Within SevenNet-l3i5+D3(BJ) (machine-learned potential), a sheet of GeSSe (two layers, turned 180°, Se over S) is found to have an interlayer binding energy Eb of the two sheets of 0.225 J m-2. Within r2SCAN meta-GGA, orthorhombic CuKMnSe2 [No. 66] is found to have a ρ of 4.59 g/cm³, a decomposition energy (negative if stable) of 8 meV per atom and an E_coh of 3.55 eV per atom. Within DFT (PBEsol), half-Heusler ScNiSb [F-43m] (+0.5% biaxial strain in the (111) plane) is found to have a cell length a of 6.049 Å, a ρ of 6.763 g/cm³, an average nearest-neighbor distance ⟨dNN⟩ of 2.608 Å, a smallest first-neighbour distance of scandium of 2.607 Å, a longest Sc bond length in the first coordination shell of 2.624 Å and an ε⊥ (normal to the (111) plane) of -0.324 %. When unstrained ScNiSb (F-43m) is measured, a = 6.07 Å (X-ray diffraction). Within r2SCAN meta-GGA, B1 CdO (remark: doubtful: so small a gap may close between the k-points) is found to have a calculated Eg of 0.04 eV. As measured, it has a band gap of 0.84 eV (100 K, thermoreflectance). loellingite As2Fe (at 20 GPa) was studied in DFT (PBEsol), where its minimum optical phonon frequency ω_min at the Γ point (imaginary modes negative) equals 136.9 cm-1, its direction-averaged lattice contribution to the thermal conductivity at 300 K equals 65.99 W m-1 K-1 and its direction-averaged lattice contribution to the thermal conductivity at 300 K with every element isotopically pure equals 66.47 W m-1 K-1. tetragonal GaN2Y [No. 115] (-3% biaxial strain in the (001) plane, other dimensions held) was studied in DFT (PBEsol), where its direction-averaged hole mass mh (harmonic mean) equals 1.240 mₑ, its E_strained − E_unstrained equals 26.82 meV per atom and its direction-averaged in-plane stress σip (positive for tension) equals -10.10 GPa. Within DFT (PBE), orthorhombic B6CoTa3 [No. 38] is found to have a net magnetization of 0.00 Bohr magnetons per atom. Mn16O31 [Amm2] was studied in r2SCAN+U, where its ρ equals 5.09 g/cm³ and its decomposition energy (negative if stable) equals 42 meV per atom.